HSE06 gives Mn on Sn's site in Sr6SnO8 (Fm-3m) (remark: further charges may be stable) a transition level above valence band (+2/0) of 0.03 eV and a transition level below conduction band (+2/0) of 3.93 eV.
r2SCAN gives RTP (RbTiO(PO₄)) a bulk modulus of 90 GPa.
PBEsol predicts that ZnSnP₂ (Aem2, No. 39) has a mean electron mass of 0.06 m_e.
r2SCAN with HSE06 band edges gives In deposited on Ga₂AsP(001) (remark: this method failed a lab check: a barrier's change between two contacts on one III–V crystal; this method failed a lab check: a barrier's change between two nitrides or other such compounds on Si or Ge) an electron barrier of 1.33 eV and a hole barrier of 0.474 eV.
r2SCAN+rVV10 gives CsAu3 (R-3m) an energy of formation of -0.21 eV/atom.
r2SCAN predicts that HoCuPb (P6₃mc, No. 186) has a reflectance (450 nm) of 50 %, a reflectance (550 nm) of 57 %, a reflectance (633 nm) of 59 % and a reflectance (650 nm) of 59 %.
r2SCAN+rVV10 predicts that amorphous Al50Sr32Ti18 oxide (remark: a learned potential made the glass) has an electronic dielectric constant of 3.08 and a static dielectric constant of 11.8.
r2SCAN+rVV10 shifted to the HSE06 gap predicts that BiGaTe (Cm, No. 8) has a calculated onset above band gap of 0.14 eV, an onset of direct absorption at 10 per μm of 2.21 eV, a direct absorption at 589 nm of 6.5 per μm and an efficiency of an ideal solar cell 0.5 μm thick by direct absorption of 27.0 %.
HSE06 predicts that vanadium at the Y position in La₃YO₆ (R-3, No. 148) (Wyckoff site 3a, x = 0, y = 0, z = 0) has a transition level above valence band (+2/+1) of 1.71 eV, a transition level below conduction band (+2/+1) of 3.68 eV, a transition level above valence band (+1/0) of 2.70 eV, a transition level below conduction band (+1/0) of 2.68 eV, a transition level above valence band (0/-1) of 4.08 eV and a transition level below conduction band (0/-1) of 1.30 eV.
r2SCAN+rVV10 predicts that amorphous Ta60Ba40 oxide (remark: a learned potential made the glass) has a harmonic heat capacity (100 K) of 0.147 J/(g K), a harmonic heat capacity (150 K) of 0.199 J/(g K), a harmonic heat capacity (200 K) of 0.238 J/(g K), a harmonic heat capacity (250 K) of 0.267 J/(g K), a harmonic heat capacity (300 K) of 0.289 J/(g K) and a harmonic heat capacity (400 K) of 0.317 J/(g K).
Measurements on AgCd2GaS4 (Pmn21) find a band gap of 2.28 eV (single crystal, 297 K, optical absorption edge). HISS gives AgCd₂GaS₄ (I-42m, No. 121) a calculated band gap of 2.60 eV.
GW (G0W0@r2SCAN) gives zircon-type LuAsO₄ a calculated band gap of 6.97 eV.
r2SCAN+rVV10 with HSE06 band edges predicts that interstitial Zn (Znᵢ) in 2H-WSe₂ (P6₃/mmc, No. 194) (at the allowed chemical potentials that minimize its formation energy) (remark: further charges may be stable) has a formation energy with Fermi level at valence band top (charge +2) of 1.64 eV, a formation energy with Fermi level at valence band top (charge +1) of 2.09 eV and a formation energy with Fermi level at valence band top (charge 0) of 2.88 eV.
r2SCAN gives a Lu₂Si₂O₇(010) slab (P2₁/c, No. 14) (O termination above O and Lu) a calculated gap at face of 4.68 eV.
r2SCAN predicts that Cs₂BO₃ (P6₃/mmc, No. 194) has a nearest neighbours (B–O) of 1.36 Å and a nearest neighbours (Cs–O) of 3.03 Å.
r2SCAN+rVV10 with HSE06 band edges predicts that Cl at the S position (ClS) in Hf₂TiS₆ (C2/m, No. 12) (4i site at (0.37, 0, 0.98), under the growth conditions most favorable for the defect) (remark: further charges may be stable) has a formation energy with Fermi level in mid gap of -0.19 eV.